{"compound": "tetragonal Hf₃GeO₈", "space_group": "I4̄2m, No. 121", "system": "(112) surface plane, O-terminated, with O and 2 O beneath, from the bulk band edges", "method": "DFT (r2SCAN)", "surface ionization energy [eV]": 7.55}
{"compound": "MgHgTe2", "space_group": "Pmn21", "method": "hybrid DFT (HSE06)", "lowest optical phonon at the zone centre (negative if imaginary) [cm⁻¹]": 24.15}
{"compound": "trigonal PNO", "space_group": "P3₂, No. 145", "method": "DFT (r2SCAN)", "volume [Å³ per atom]": 11.1}
{"compound": "CuAl", "space_group": "P4/mmm", "method": "rSCAN", "density of states within about 0.2 eV of the Fermi level [states/eV per atom]": 0.280, "mean Fermi velocity [10⁵ m/s]": 9.087}
{"compound": "NaSbO3", "space_group": "Fd-3m", "measured": "NaSbO3 (R-3): refractive index 1.75 (powder, commercial grade, about 95% pure), size of the birefringence 0.21 (at 589 nm, optically negative, rotary compensator)", "method": "hybrid DFT (HSE06)", "electronic permittivity": 3.07, "refractive index": 1.75, "birefringence": 0.000, "reflectance below the gap": 0.075, "electronic polarisability [Å³ per formula unit]": 6.58}
{"compound": "tetragonal Sc₂Cu₄As₅", "space_group": "I4/mmm, No. 139", "method": "DFT (r2SCAN)", "remark": "metallic, and in good metals electrons carry most of the heat", "bulk over shear modulus": 2.31, "longitudinal sound speed [km/s]": 4.97, "transverse sound speed [km/s]": 2.60, "mean sound speed [km/s]": 2.91, "Debye temperature [K]": 341, "minimum lattice thermal conductivity [W/(m K)]": 0.88}
{"compound": "YMg₀.₇₃₃Au₀.₂₆₇", "space_group": "Pm3̄m, No. 221", "system": "random-alloy phase", "method": "DFT (r2SCAN)", "mixing energy [meV/atom]": 7.3, "interaction parameter [eV per shared site]": 0.074, "density [g/cm³]": 5.03, "volume above Vegard's law [%]": -0.6}
{"compound": "monoclinic V₃W₆Cr₂", "space_group": "C2/m, No. 12", "method": "DFT (r2SCAN)", "plasma frequency [eV]": 4.20, "rms Fermi velocity [×10⁵ m/s]": 4.90, "resistivity times mean free path [×10⁻¹⁶ Ω m²]": 15.0, "lowest plasma frequency [eV]": 3.58, "highest plasma frequency [eV]": 4.61, "resistivity times mean free path along best axis [×10⁻¹⁶ Ω m²]": 12.9}